When tetragonal Sc3ZrAg2 (space group P4/mmm) is calculated with r²SCAN, the G-modulus is 38.0 GPa, the elastic modulus is 98.6 GPa, the Poisson's coefficient ν is 0.30, the mass per unit volume is 5.77 g/cm^3, the bulk modulus is 81.4 GPa and the universal anisotropy index (5G_V/GR + KV/KR − 6) is 0.40.
When tetragonal KMnIrAs2 (space group I-4m2) is calculated with r²SCAN, the magnitude of the Mn spin magnetic moment with spin-orbit coupling is 3.07 Bohr magnetons and the magnitude of the Ir spin magnetic moment with spin-orbit coupling is 0.29 Bohr magnetons.
When AgZn2F6 (space group C2/m) is calculated with HSE06, the magnitude of the largest Ag magnetic moment within atomic spheres is 0.65 Bohr magnetons.
We ran HSE06 on tetragonal LiYF4 (space group I41/amd) (temperature: 300) and found that its lattice thermal conductivity along the most conductive direction at 300 K from the Boltzmann transport equation with HSE06 is 4.90 W m⁻¹ K⁻¹, its HSE06-BTE average κ_lat at 300 K with no isotope scattering is 4.61 W m⁻¹ K⁻¹, its four-phonon scattering fraction for heat-carrying phonons at 300 K (BTE, HSE06) is 20.0 %, its phonon mean-free-path at a normalised accumulated thermal conductivity of 0.5 at 300 K (Peierls–Boltzmann equation, HSE06) is 20.8 nm, its κph(300 K) along a from HSE06 Boltzmann transport calculations is 4.90 W m⁻¹ K⁻¹ and its lattice thermal conductivity along the b axis at 300 K from the Boltzmann transport equation with HSE06 is 4.90 W m⁻¹ K⁻¹. In experiments on LiYF4 (I41/a), the thermal conductivity is 5.3 W/(m K) (in the basal plane, 300 K).
We ran r2SCAN+rVV10 on monoclinic Mn2HfSe4 (space group C2/c) and found that its mass per unit volume is 6.45 g/cm^3, its formation energy ΔEcp relative to the most competing phases is 65 meV atom⁻¹ and its E_coh is 4.62 eV atom⁻¹.
We ran r2SCAN+rVV10 on CdZn4Te4Se (space group Imm2) and found that its percent change in lattice parameter a per 1% change in volume is 0.34, its Δb/b (%) per 1% ΔV/V is 0.34 and its percent c-axis strain at 1% volumetric strain is 0.32.
When recoil-free γ-ray resonance absorption by europium-151 in tetragonal EuFe4Al8 (space group I4/mmm) is calculated with r²SCAN, the isomeric shift of Eu referred to EuF3 is -5.2 mm/s, the quadrupole coupling eQV_zz at the Eu site is 13.37 mm/s, the principal EFG component Vzz at the Eu site is 10.6 ×10²¹ V/m² and the europium electric field gradient (EFG) asymmetry parameter is 0.00.
When monoclinic KAmW2O8 (space group C2/m) is calculated with r²SCAN, the magnetic moment is 0.00 Bohr magnetons per atom.
When Nb6InSb (space group Pm-3) is calculated with r²SCAN, the bulk modulus B is 169 GPa.
We ran r²SCAN on tetragonal Hf2Co2Pd (space group P4/mbm) and found that its N(EF) with SOC is 0.59 per eV per atom.
We ran r²SCAN on a Mg substitutional on Sc (MgSc) in amorphous scandium-oxygen (40 at.% Sc and 60 at.% O) (average over sites) (remark: the same calculation in HSE06 failed its lab check; a learned potential made the glass) and found that its acceptor level (0/-) above Ev is 0.24 eV.
We ran r2SCAN+rVV10 on MoO3-II and found that its orientation-averaged linear expansion coefficient α(300 K) is 16.1 ppm/°C, its mean Gruneisen coefficient γ(300 K) is 0.75, its thermal pressure slope αV·KT at 300 K is 1.8 MPa/K, its zero-point lattice expansion ΔV/V is 0.67 % of volume, its average atomic volume at 300 K is 12.56 Å³/atom and its mass density at 300 K is 4.76 g/cm^3. Measurements on MoO3 (Pnma) find a volume of 12.68 Å³/atom (293 K, diffraction) and a density of 4.7 g/cm³ (given as relative density).
We ran r2SCAN+rVV10 on orthorhombic BaIn4Te7 (space group Pmn21) and found that its effective mass of electrons is 0.38 m₀.
We ran r2SCAN+rVV10 on hexagonal V2GaC(0001)/cubic BeSe(110) (remark: this method failed a lab check: work of separation) and found that its work of separation per unit area is 2.06 J/m².
When hexagonal Zr3Rh2CuAl3 (space group P-62m) is calculated with r²SCAN, the worst-axis resistivity scaling figure of merit ρ0 × λ is 62.2 ×10⁻¹⁶ Ω m².
We ran r²SCAN on WCrAl2 (space group P4mm) and found that its elastic constant C11 is 322 GPa, its elastic constant C12 is 114 GPa, its elastic constant C13 is 134 GPa, its elastic constant C33 is 259 GPa, its elastic constant C44 is 156 GPa and its elastic constant C66 is 134 GPa.